Simulation summary

In the lab, SnAs (Fm-3m) at ambient pressure shows a Debye temperature of 235 K (calorimetric). When rock-salt tin arsenide (pressurized to 1 GPa) is calculated with PET-OMAD-S (machine-learned potential), the polycrystalline longitudinal elastic wave velocity vl is 4.037 km s⁻¹, the polycrystalline transverse sound velocity is 2.076 km s⁻¹ and the elastic Debye temperature θD is 243.5 K.
When Mg2 Pb1 Se4 Zn1 (space group Pm, monoclinic) is calculated with PBEsol, the directional harmonic mean hole mass ⟨1/mh*⟩⁻¹ is 0.813 m_0, the isotropic shear modulus μ (Hill approximation) is 11.23 GPa, the VRH-averaged elastic modulus E is 30.50 GPa, the ν (Hill average) is 0.358 and the polycrystalline longitudinal elastic wave velocity vl is 3.195 km s⁻¹.